* Ba2SiAs2 [P21/c]: HSE06 hybrid DFT computed minimum direct energy gap 1.14 eV, computed band gap with SOC 0.79 eV
* Nb3W2Si3C [P4/mmm]: r2SCAN+rVV10 ρ 9.56 g cm⁻³, decomposition energy ΔEd (compound minus competing phases) 420 meV atom⁻¹, energy of cohesion 6.71 eV/atom, N(EF) 0.43 per eV per atom
* hexagonal W2N3, freestanding sheet, N = 3 layers: rVV10 cleaving energy 0.63 J/m²
* Mg5Zn14ScO(OH)20F19 [P1]: r2SCAN meta-GGA formation energy from the elements -2.06 eV/atom
* Ti-Co compound Ti5Co [Cmcm]: r2SCAN meta-GGA ε′(633 nm) -1.7, ε2 at 633 nm 25
* Ba-Pd-In compound Ba2Pd5In4 [Fmmm]: r2SCAN meta-GGA Fermi-level DOS projected onto Ba 5d orbitals (per eV per Ba atom) 0.38, Fermi-level DOS projected onto Pd 4d orbitals (per eV per Pd atom) 0.28, Fermi-level DOS projected onto In 5s orbitals (per eV per In atom) 0.062, Fermi-level DOS projected onto In 5p orbitals (per eV per In atom) 0.47
* zirconium titanium nitride Zr4Ti3N7 [P-1], Fe_Ti defect (site 2 of 2), 1 of 6 replaced: HSE06 hybrid DFT ΔE_sub 3.02 eV
* Ba-Ga-Bi compound Ba3GaBi3 [Cmce]: r2SCAN+rVV10 shifted to the HSE06 gap refractive index n (λ → ∞) 3.54, high-frequency dielectric constant ε∞ 12.5, refractive index at 589 nm 3.83, long-wavelength birefringence 0.194, 589 nm birefringence 0.225, absorption threshold for vertical transitions at α = 1 μm⁻¹ 0.81 eV
* indium gallium nitride InGa5N6 [P31m]: r2SCAN+D3(BJ) volume per atom 11.9 Å^3/atom
* cesium lanthanum palladium oxide CsLaPdO3 [C2/m]: r2SCAN meta-GGA convex hull distance ΔE_hull 0.0 meV atom⁻¹, energy of cohesion 5.03 eV/atom, ρ 6.54 g cm⁻³
* Ba-Mg-Sn compound BaMg4Sn2 [P42/mnm]: r2SCAN meta-GGA formation energy from the elements -0.40 eV/atom
* silver palladium oxide Ag2PdO2 [Immm]: HSEsol volume per atom 13.3 Å^3/atom [measured: volume = 13.56 Å³/atom (diffraction)]
* ScAlN2 [Pna21], wavelength: 589: HSE06 hybrid DFT index of refraction at λ = 589 nm (HSE06) 2.25, optical birefringence at a wavelength of 589 nm based on the HSE06 electronic structure 0.045
* Mn2GaC [C2/m]: r2SCAN meta-GGA formation energy from the elements -0.16 eV/atom
* copper zinc aluminum selenide CuZnAlSe3 [Cm]: DFT (PBEsol) formation energy from the elements -0.58 eV/atom
* CdAl4As4Se [R3m], N_Se defect: HSE06 hybrid DFT (0/-) charge transition level above the VBM 0.09 eV, (0/-) charge transition level below the CBM 2.15 eV
* Au(100) deposited on BAs(100), lattice match 4: r2SCAN+rVV10 shortest distance across the interface 2.19 Å
* Zr-Fe-Co compound Zr2FeCo [Fm-3m]: r2SCAN meta-GGA minimum zirconium–cobalt bond distance d_min 2.77 Å, minimum zirconium–iron bond distance d_min 2.77 Å
* calcium bismuth arsenide Ca2BiAs [P4/mmm]: SCAN+rVV10 electronic density of states near the Fermi level (within about 0.4 eV) 0.412 states/eV per atom
* HfTe2(0001) deposited on Hf3Al3C5(0001), lattice match 2: r2SCAN+rVV10 separation work 1.36 J/m², shortest distance across the interface 2.76 Å, work function difference (HfTe2 minus Hf3Al3C5) 1.47 eV
* TaNiIr [P63/mmc]: r2SCAN meta-GGA minimum tantalum–nickel bond distance d_min 2.45 Å, shortest Ir–Ir bond length 2.68 Å
* lithium platinum oxide Li8PtO6 [R-3], (10-11) surface plane, outermost layer Li, subsurface O: r2SCAN meta-GGA half the trace of the surface stress tensor (tensile positive) 1.1 N/m
* TaCu3Po2Se2 [Cmm2]: r2SCAN+rVV10 volume per atom 24.7 Å^3/atom
* Cu-Au-Ga compound Cu3AuGa [Pnma]: r2SCAN meta-GGA ρ 11.38 g cm⁻³, decomposition energy ΔEd (compound minus competing phases) 26 meV atom⁻¹, energy of cohesion 3.67 eV/atom, N(EF) 0.25 per eV per atom
* Ga6AlSb6As [R3m], under 2 GPa: rSCAN electronic density of states near the Fermi level (within about 0.4 eV) 0.044 states/eV per atom
* HfO2 [Pca21], F on O's site next to Y on Hf's site: HSE06 hybrid DFT (remark: the host may rearrange around Y_Hf(+1)) Eb for Fermi level at the host's own trapped hole's level (energy cost of separating the pair) 0.12 eV
* zirconium zinc arsenide Zr6ZnAs2 [P-62m]: r2SCAN meta-GGA ε′(633 nm) 1.5, ε2 at 633 nm 23
* strontium tin sulfide Sr2SnS3 [C2/c]: optB88-vdW (remark: doubtful: it includes the strain energy of another functional's geometry) formation energy from the elements -1.81 eV/atom
* calcium magnesium platinum oxide Ca2MgPtO6 [C2/m]: r2SCAN meta-GGA bulk resistivity times mean free path along the axis where the product is largest 42.0 ×10⁻¹⁶ Ω m², spin polarization P of the electric current -98 %
* Cr-Ni-Rh compound Cr2Ni6Rh [Fmmm]: r2SCAN meta-GGA Fermi-level DOS projected onto Cr 3d orbitals (per eV per Cr atom) 1.08, Fermi-level DOS projected onto Ni 3d orbitals (per eV per Ni atom) 0.91, Fermi-level DOS projected onto Rh 4d orbitals (per eV per Rh atom) 1.14
* CaSnN2 [R-3m]: r2SCAN+rVV10 ρ 5.98 g cm⁻³, decomposition energy ΔEd (compound minus competing phases) -126 meV atom⁻¹, energy of cohesion 4.50 eV/atom
* PdAuSn2 [P-3m1]: r2SCAN meta-GGA DOS(EF) 0.32 per eV per atom